Compound, Symmetry, System, observed, Functional, Result
Cs2LuScSe4, R-3m, -, -, r²SCAN, electron effective mass m* 0.64 m_e
CoRhPt6, P4/mmm, -, -, r²SCAN, DOS at the Fermi level 1.02 per eV per atom
orthorhombic Ti₃ZrN₄, Cmmm, -, -, "Meep, on r2SCAN", WGP ER (λ = 365 nm) 8.4 dB; transmittance of the wire-grid polariser at a wavelength of 365 nm 73 %
orthorhombic Sn₂Ca₃O₇, Cmc2₁, n-type carriers, -, HSE06 + spin-orbit coupling, 300 K Seebeck coefficient when doped to 1e+18 carriers per cubic centimeter -385 uV/K; 300 K Seebeck coefficient when doped to 1e+19 carriers per cubic centimeter -196 uV/K; 300 K Seebeck coefficient when doped to 1e+20 carriers per cubic centimeter -60 uV/K
orthorhombic Cu₂Se₃, Cmcm, "biaxial ε_∥ = +2.4%, (010) plane", -, rev-vdW-DF2, average volume per atom 21.5 Å^3/atom
AgCu2AsS4, I-42m, "Cu on As's site, in the growth that favours it most", -, r2SCAN with HSE06 band edges, formation energy in the -3 charge state with the Fermi level at the valence band maximum 4.17 eV; formation energy in the -4 charge state with the Fermi level at the valence band maximum 5.95 eV
MgS0.375Se0.625/CdS0.625Se0.375 on InP(110), -, -, -, HSE06 + spin-orbit coupling, band offset CBM(CdS₀.₆₂₅Se₀.₃₇₅) − CBM(MgS₀.₃₇₅Se₀.₆₂₅) -1.204 eV; band offset VBM(MgS₀.₃₇₅Se₀.₆₂₅) − VBM(CdS₀.₆₂₅Se₀.₃₇₅) -0.681 eV; calculated bandgap of MgS₀.₃₇₅Se₀.₆₂₅ 3.640 eV; calculated bandgap of CdS₀.₆₂₅Se₀.₃₇₅ 1.755 eV
rhombohedral NpSc₃Tl₄Te₈, R3̄m, -, -, r2SCAN+rVV10 shifted to the HSE06 gap, index of refraction at 589 nm for light polarized perpendicular to the c-axis 3.46; c-axis refractive index at 589 nm 4.02
C12H18Cu4I4N4, P-1, -, -, r2SCAN+rVV10, K_0 20 GPa
tetragonal MgK₂H₄, I4/mmm, -, volume 15.82 Å³/atom (diffraction), r²SCAN, average volume per atom 15.5 Å^3/atom
monoclinic KYC₂O₆, C2/c, -, -, r²SCAN, shortest C–O distance 1.26 Å; shortest Y–O distance 2.27 Å; shortest K–O distance 2.78 Å
CaAl2Se4, Cccm, holes, -, HSE06 + spin-orbit coupling, 300 K Seebeck coefficient when doped to 1e+18 carriers per cubic centimeter 566 uV/K; 300 K Seebeck coefficient when doped to 1e+19 carriers per cubic centimeter 370 uV/K; 300 K Seebeck coefficient when doped to 1e+20 carriers per cubic centimeter 191 uV/K; 300 K Seebeck coefficient when doped to 1e+21 carriers per cubic centimeter 63 uV/K
orthorhombic Zn₂CdMgTe₄, Amm2, -, -, r2SCAN+D3(BJ), lowest zone-center optical phonon frequency (negative if imaginary) 34.82 cm^-1; mean high-frequency relative permittivity 6.952; directionally averaged long-wavelength refractive index 2.637
triclinic C₂₈H₂₂N₂O₁₈Sm₂, P1̄, -, -, r2SCAN+rVV10, ratio of bulk to shear moduli (K/G) 2.17; speed of longitudinal sound waves 4.69 km/s; transverse wave speed c_T 2.51 km/s; v_m 2.80 km/s; Debye temperature T_D 392 K; κ_min 1.2 W/m·K
tetragonal WCrGaO₆, P4₂nm, -, -, r2SCAN+U, rigidity modulus 114 GPa; Young's modulus (Y) 293 GPa; Poisson's ratio ν 0.29; volumetric mass density 7.14 g/cm3; bulk modulus (K) 229 GPa; universal elastic anisotropy index 1.4
Li3Y3MnS8, R-3m, -, -, r2SCAN shifted to the HSE06 gap, index of refraction at 589 nm for light polarized perpendicular to the c-axis 2.73; c-axis refractive index at 589 nm 2.60